Computed values

AlB2-type uranium diboride by r2SCAN (remark: metallic, and in good metals electrons carry most of the heat) -> bulk-to-shear modulus ratio 0.96, longitudinal elastic wave velocity (v_l) 6.16 km/s, shear wave velocity 4.07 km/s, average sound velocity 4.45 km/s, Debye temp. 594 K, theoretical minimum κ_L 1.6 W/(m·K); vs measured: Debye temperature 490.4 K (polycrystal, from elastic constants, resonant ultrasound)
MgCoGe [No. 129], +0.75% biaxial strain in the (001) plane by HSE06 (remark: without LO-TO splitting) -> highest phonon wavenumber at q = 0 (without LO–TO splitting) 301 cm⁻¹
Mg₃₀ZnCrO₃₂ [No. 123] by HSE06 -> maximum absolute site-projected moment within Cr spheres 3.17 μB
Mg3CdTe4 [P-4m2], Te vacancy, site 2g at 0 0.5 0.63 by HSE06 -> trap level E_t − E_v (+2/0) 1.33 eV, trap depth E_c − E_t (+2/0) 1.44 eV, trap level E_t − E_v (0/-1) 2.61 eV, trap depth E_c − E_t (0/-1) 0.17 eV, trap level E_t − E_v (-1/-2) 2.74 eV, trap depth E_c − E_t (-1/-2) 0.03 eV
FePd₂Se₂ [No. 72], Si as a dilute alloying solute by r2SCAN (remark: it replaces Se; with a chemical potential of -0.63 eV for the replaced atom) -> heat of solution with respect to the pure elemental solute -0.84 eV
AgCu2Bi4 [R-3m] by PET-OMat-S (machine-learned potential) (remark: without LO-TO splitting) -> highest phonon wavenumber at q = 0 (without LO–TO splitting) 143 cm⁻¹
Ti3NbMn6Al2 [P3m1], (10-12) surface by r2SCAN -> surface energy 2.3 J/m2
hafnium orthosilicate (HfSiO₄) [No. 141], -1% biaxial strain in the (100) plane by HSE06+BSE (remark: doubtful: the k-points may have missed a band edge, or a crossing of bands) -> E_B of the lowest-lying direct exciton 1.048 eV